formula  symmetry  system  theory  mean atomic volume [A^3/atom]  lab value
AlTiZn2  P4/mmm, tetragonal  -  DFT (r2SCAN)  15  -
Y3Ir2Si3  Cmcm  -  DFT (r2SCAN)  19  -
C4Hf3Ta  Cmmm, orthorhombic  -  SOGGA  12  -
BeMgS2  P-4m2, tetragonal  -  DFT (r2SCAN)  18  -
AuPtSr3  Cmmm, orthorhombic  -  DFT (r2SCAN)  34  -
AgCu2Ru  P3m1, trigonal  -  DFT (r2SCAN)  14  -
O12P3SbTi  R3c, rhombohedral  -  DFT (r2SCAN)  14  -
FeSi  Pm-3m, cubic  +2% equibiaxial strain in (110)  DFT (LDA)  10  -
CuF9K3Pd2  C2/m, monoclinic  -  DFT (r2SCAN)  15  -
PdPtSe4  C2/m, monoclinic  -0.75% equibiaxial strain in (100)  rVV10  21  -
CoMnSe3Tl  P21/m, monoclinic  -  DFT (r2SCAN)  25  -
K2MgU3O11  R-3c  -  DFT (r2SCAN)  14  -
AuCu3In5Sn3  Cm, monoclinic  -  DFT-PBEsol  22  -
NiRh2  P4/nmm, tetragonal  -  DFT (r2SCAN)  13  -
AuIn3K  I4mm, tetragonal  -  DFT (r2SCAN)  28  -
Pd2Ga  Pnma  -  DFT (r2SCAN)  15  volume 14.54 Å³/atom (diffraction)
Ca2Pd6Ge  C2/m  -  DFT (r2SCAN)  18  -
NaBaAgPbSe4  I-4  -  HISS  30  -
AsBGaN  P-6m2, hexagonal  -  r2SCAN+rVV10  16  -
Cl2O2Sr2Zn  I4/mmm, tetragonal  -  SevenNet-l3i5 (machine-learned potential)  19  -
AlPO2S2  P1  -  DFT-PBEsol  19  -
Ba4NbO12Rh3  R-3m, rhombohedral  -  DFT (r2SCAN)  14  -
Hf4MoPd  P4/mmm  -  DFT (r2SCAN)  19  -
O6SrTa2  P-31m, trigonal  -  DFT-PBEsol  14  O6SrTa2 (Pnma): volume 13.12 Å³/atom (diffraction)
AuCaMg4  Pmma, orthorhombic  -  DFT (r2SCAN)  24  -
Au2Hf3  I4/mmm, tetragonal  -  DFT-PBEsol  19  -
Mo2S4Se2W  P3m1, trigonal  -  r2SCAN+rVV10  19  -
C14H20O5  P21, monoclinic  -  r2SCAN+rVV10  8  -
As8Ga3In5  Pmm2, orthorhombic  -  DFT-PBEsol  26  -
As3Mo2  C2/m, monoclinic  -1.6% equibiaxial strain in (001)  DFT (r2SCAN)  17  -
Al2As6Ga5Sb  R3m, rhombohedral  +3% axial strain in the [11-20] direction  hybrid DFT (HSE06)  24  -
AsCo2Ge  P-6m2, hexagonal  -  DFT (r2SCAN)  14  -